{"formula": "tetragonal AsNb", "sg": "I4_1md", "case": "(100) in-plane biaxial strain of +2.4%", "lab value": "unstrained AsNb (I41md): volume 17.39 Å³/atom (diffraction)", "xc": "HSE06", "average volume per atom [Å³ per atom]": 17.7}
{"formula": "27H-CSi", "xc": "r2SCAN", "electron Fröhlich parameter αe": 0.471, "binding energy of the electron polaron [meV]": 57, "effective mass of the electron polaron [m_0]": 0.61, "average longitudinal optical (LO) phonon energy [meV]": 121}
{"formula": "cubic CaIn2Mg", "sg": "Fm-3m", "case": "evaluated at temperature T = 300 K", "xc": "r2SCAN", "phonon frequency below which 50% of the heat is carried [cm^-1]": 47, "phonon frequency below which 90% of the heat is carried [cm^-1]": 85}
{"formula": "tetragonal C3Sc2V2", "sg": "P4/mmm", "xc": "r2SCAN", "bulk modulus B [GPa]": 177}
{"formula": "MnVBr4", "sg": "P2/m", "xc": "r2SCAN+U+rVV10", "mean Bader atomic volume of manganese [Å^3]": 12.0, "mean Bader atomic volume of vanadium [Å^3]": 12.2, "mean Bader atomic volume of bromine [Å^3]": 33.2}
{"formula": "orthorhombic IrMg2O8Rh", "sg": "Cmmm", "xc": "r2SCAN", "mean Mg on-site force constant [N/m]": 153, "mean Rh on-site force constant [N/m]": 564, "mean Ir on-site force constant [N/m]": 777, "mean O on-site force constant [N/m]": 238}
{"formula": "orthorhombic AgAuCa4N", "sg": "Cmcm", "xc": "r2SCAN", "imaginary part of the dielectric constant due to interband transitions at 3 eV": 5.0, "imaginary part of the dielectric constant due to interband transitions at 5 eV": 3.4}
{"formula": "trigonal BaK2MnO8V2", "sg": "P-3m1", "case": "neutral O vacancy (5-fold site), periodic cell with 28 atoms", "xc": "HSE06", "computed largest energy gap near the Fermi level [eV]": 2.289, "computed gap between the highest occupied and lowest unoccupied levels [eV]": 2.289, "total spin moment ms of the cell [Bohr magnetons]": 10, "largest atomic spin magnetic moment [Bohr magnetons]": 4.415}
{"formula": "CTeO5", "sg": "P4/nmm", "xc": "r2SCAN+rVV10", "net spin moment [μ_B/atom]": 0.00}
{"formula": "triclinic HS4Tl", "sg": "P-1", "xc": "r2SCAN+rVV10", "effective mass of electrons [m_0]": 0.81}
{"formula": "trigonal Ge2O6Zr", "sg": "P-31m", "xc": "r2SCAN", "energy above the convex hull [meV atom⁻¹]": 35, "cohesive energy Ec [eV per atom]": 5.83, "calculated density [g/cc]": 5.87}
{"formula": "trigonal PtRhSr6", "sg": "P-31c", "xc": "r2SCAN", "mean Bader atomic volume of strontium [Å^3]": 34.1, "mean Bader atomic volume of rhodium [Å^3]": 68.4, "mean Bader atomic volume of platinum [Å^3]": 60.7}
{"formula": "RbMnSe2", "sg": "I-4m2", "xc": "r2SCAN+rVV10", "fractional change in magnetic moment per fractional change in volume": 0.33, "bulk modulus of elasticity [GPa]": 32.7}
{"formula": "a-SiO2 covered by Y3Mo", "xc": "r2SCAN with HSE06 band edges", "remark": "a learned potential made the glass; doubtful", "Schottky barrier to the valence band [eV]": 6.165}
{"formula": "cubic IrSbV", "sg": "F-43m", "case": "2.5 GPa", "xc": "LDA (VWN)", "density of electronic states g(E) within roughly 0.2 eV on either side of the Fermi level [states/eV per atom]": 0.832, "mean carrier speed at the Fermi energy [10⁵ m/s]": 2.067, "spin polarisation of the electronic states near the Fermi level [%]": 90.11, "largest atomic spin magnetic moment [Bohr magnetons]": 1.009}
{"formula": "Sc4Ag2InAl", "sg": "R-3m", "xc": "r2SCAN+rVV10", "density of electronic states g(E) within roughly 0.2 eV on either side of the Fermi level [states/eV per atom]": 0.656}
{"formula": "monoclinic Ba6S3Se2Te", "sg": "C2/m", "xc": "r2SCAN+rVV10", "Vzz(Te) [×10²¹ V/m²]": 1.58, "EFG asymmetry (Te)": 0.88, "Vzz(Se) [×10²¹ V/m²]": 1.36, "EFG asymmetry (Se)": 0.36}
{"formula": "tetragonal Ga2InN3", "sg": "I-4m2", "xc": "PET-OMat-S (machine-learned potential)", "remark": "without LO-TO splitting", "ω_max(Γ) [cm^-1]": 617}
{"formula": "orthorhombic IrNi6Zn5", "sg": "Immm", "xc": "r2SCAN", "average volume per atom [Å³ per atom]": 11.8}
{"formula": "A15 Mo3Ge", "sg": "Pm-3n", "case": "Fe substituting for Mo, 1 in 24", "xc": "r2SCAN", "cell parameter a [Å]": 4.926, "average of the 14 shortest interatomic distances from the doping site [Å]": 2.847, "relative change in volume per atom [%]": -0.519}
{"formula": "D019 Co3Ti", "sg": "P6_3/mmc", "xc": "r2SCAN", "modulus of the cobalt nuclear quadrupole coupling e²Qq/h [MHz]": 9.75, "highest nuclear quadrupole resonance frequency of cobalt [MHz]": 1.92}
{"formula": "monoclinic Co3O6Y", "sg": "C2/m", "case": "Y-on-Co antisite defect, 4h site at (0, 0.17, 0.5)", "xc": "HSE06", "acceptor level (0/−) above Ev [eV]": 3.06, "acceptor level (0/−) below Ec [eV]": 1.11, "double acceptor level (−/2−) above Ev [eV]": 3.24, "double acceptor level (−/2−) below Ec [eV]": 0.93, "triple acceptor level (2−/3−) above Ev [eV]": 3.76, "triple acceptor level (2−/3−) below Ec [eV]": 0.41}
{"formula": "orthorhombic C2FeY", "sg": "Amm2", "xc": "r2SCAN", "G [GPa]": 94.0, "Young's modulus (Y) [GPa]": 234, "Poisson ratio (ν)": 0.24, "calculated density [g/cc]": 5.63, "bulk modulus of elasticity [GPa]": 146, "universal anisotropy index (5G_V/GR + KV/KR − 6)": 0.46}
{"formula": "Cs3In2Cl7", "sg": "I4/mmm", "xc": "r2SCAN+rVV10", "mean Bader atomic volume of cesium [Å^3]": 39.2, "mean Bader atomic volume of indium [Å^3]": 18.0, "mean Bader atomic volume of chlorine [Å^3]": 33.3}